Computed values

CrK$_2$Cl$_4$ (space group #139) by r2SCAN+U+rVV10 => hull distance 21 meV per atom, total DOS at the Fermi energy 0.10 per eV per atom, band-structure Sommerfeld coefficient γ$_{band}$ 1.68 mJ/(mol K²), density 2.42 g/cm3
MnSmSi$_2$ (space group #63) by r2SCAN => hull distance 0.0 meV per atom, total DOS at the Fermi energy 0.28 per eV per atom, band-structure Sommerfeld coefficient γ$_{band}$ 2.68 mJ/(mol K²), density 6.05 g/cm3, net magnetisation without the 4f contribution 0.00 μB per formula unit
In$_2$Pd$_8$V (space group #12) by r2SCAN => hull distance 67 meV per atom, cohesive energy 4.23 eV atom⁻¹, total DOS at the Fermi energy 0.48 per eV per atom, band-structure Sommerfeld coefficient γ$_{band}$ 12.5 mJ/(mol K²), density 10.89 g/cm3
SrPdBi2 (space group P4/nmm) by r2SCAN+rVV10 => hull distance 32 meV per atom, cohesive energy 3.52 eV atom⁻¹, total DOS at the Fermi energy 0.52 per eV per atom, band-structure Sommerfeld coefficient γ$_{band}$ 4.92 mJ/(mol K²), density 9.02 g/cm3, heat of formation with spin-orbit effects included -0.623 eV atom⁻¹
Mg8CoAg2 (space group Immm) by r2SCAN => hull distance 86 meV per atom, cohesive energy 2.21 eV atom⁻¹, total DOS at the Fermi energy 0.35 per eV per atom, band-structure Sommerfeld coefficient γ$_{band}$ 9.1 mJ/(mol K²), density 3.64 g/cm3
In$_3$CuSr$_2$ (space group #8) by r2SCAN => hull distance 50 meV per atom, cohesive energy 2.90 eV atom⁻¹, total DOS at the Fermi energy 0.60 per eV per atom, band-structure Sommerfeld coefficient γ$_{band}$ 8.46 mJ/(mol K²), density 5.88 g/cm3
Sc$_6$P$_5$Se (space group #12) by r2SCAN => hull distance 0.0 meV per atom, cohesive energy 5.40 eV atom⁻¹, total DOS at the Fermi energy 0.17 per eV per atom, band-structure Sommerfeld coefficient γ$_{band}$ 4.9 mJ/(mol K²), density 3.66 g/cm3
skutterudite RhSb$_3$ by r2SCAN => hull distance 0.0 meV per atom, cohesive energy 3.71 eV atom⁻¹, total DOS at the Fermi energy 0.003 per eV per atom, band-structure Sommerfeld coefficient γ$_{band}$ 0.024 mJ/(mol K²), density 7.71 g/cm3, heat of formation with spin-orbit effects included -0.438 eV atom⁻¹ [lab value: density 7.96 g/cm³ (X-ray density), formation enthalpy -140 kJ/mol (by direct synthesis calorimetry)]
LaAs$_2$P$_3$ (space group #11) by r2SCAN => hull distance 11 meV per atom, cohesive energy 3.96 eV atom⁻¹, total DOS at the Fermi energy 0.05 per eV per atom, band-structure Sommerfeld coefficient γ$_{band}$ 0.72 mJ/(mol K²), density 4.70 g/cm3
Sn$_3$AgLa$_2$ (space group #69) by r2SCAN => hull distance 57 meV per atom, cohesive energy 4.10 eV atom⁻¹, total DOS at the Fermi energy 0.35 per eV per atom, band-structure Sommerfeld coefficient γ$_{band}$ 4.98 mJ/(mol K²), density 7.20 g/cm3, heat of formation with spin-orbit effects included -0.683 eV atom⁻¹
BaZn2 (space group C2/m) by r2SCAN => hull distance 41 meV per atom, cohesive energy 1.85 eV atom⁻¹, total DOS at the Fermi energy 0.47 per eV per atom, band-structure Sommerfeld coefficient γ$_{band}$ 3.30 mJ/(mol K²), density 5.24 g/cm3
AuPdCa$_2$N (space group #123) by r2SCAN => hull distance 61 meV per atom, cohesive energy 4.04 eV atom⁻¹, total DOS at the Fermi energy 0.34 per eV per atom, band-structure Sommerfeld coefficient γ$_{band}$ 4.00 mJ/(mol K²), density 6.93 g/cm3, heat of formation with spin-orbit effects included -0.734 eV atom⁻¹